| crystal | symmetry | functional | result | measured |
|---|---|---|---|---|
| monoclinic Li2ZnIn2O5 (lithium zinc indium oxide) | Cm, no. 8 | hybrid DFT (HSE06) | calculated minimum vertical gap between the valence and conduction bands 3.66 eV | - |
| monoclinic Cs6Co4O11 (cesium cobalt oxide) | C2/m, no. 12 | r2SCAN+U | calculated minimum vertical gap between the valence and conduction bands 1.61 eV | - |
| Cs2PdI2Br4 | I4/mmm | hybrid DFT (HSE06) | calculated minimum vertical gap between the valence and conduction bands 1.44 eV | - |
| triclinic PtSc6Br10 (platinum scandium bromide) | P-1, no. 2 | hybrid DFT (HSE06) | calculated minimum vertical gap between the valence and conduction bands 1.42 eV | - |
| tetragonal K2PtO (potassium platinum oxide) | P4/mmm, no. 123 | hybrid DFT (HSE06) | calculated minimum vertical gap between the valence and conduction bands 2.02 eV; volumetric mass density 3.78 g/cc | - |
| Cs2ZnSiO4 | Cmc21 | hybrid DFT (HSE06) | calculated minimum vertical gap between the valence and conduction bands 5.24 eV | - |
| Bi2Ge2PoTe4 | R3m | hybrid DFT (HSE06) | calculated minimum vertical gap between the valence and conduction bands 0.59 eV | - |
| monoclinic lutetium hafnate | Cm, no. 8 | DFT (PBE) | calculated minimum vertical gap between the valence and conduction bands 3.72 eV | - |
| trigonal Cs2LiInCl6 (cesium lithium indium chloride) | P-3m1, no. 164 | hybrid DFT (HSE06) | calculated minimum vertical gap between the valence and conduction bands 5.06 eV | - |
| Ba2YTaO6 | Fm-3m | hybrid DFT (HSE06) | calculated minimum vertical gap between the valence and conduction bands 5.00 eV; volumetric mass density 7.07 g/cc; formation energy with respect to competing phases -63 meV/atom | band gap 4.6 eV (powder, diffuse reflectance) |
| tetragonal NaMnAs (sodium manganese arsenide) | P4/nmm, no. 129 | hybrid DFT (HSE06) | calculated minimum vertical gap between the valence and conduction bands 1.72 eV; volumetric mass density 3.96 g/cc | density 4.09 g/cm³ (Cu2Sb type, measured density) |
| cubic K3TaSe4 (potassium tantalum selenide) | I-43m, no. 217 | hybrid DFT (HSE06) | calculated minimum vertical gap between the valence and conduction bands 2.87 eV; volumetric mass density 3.83 g/cc | - |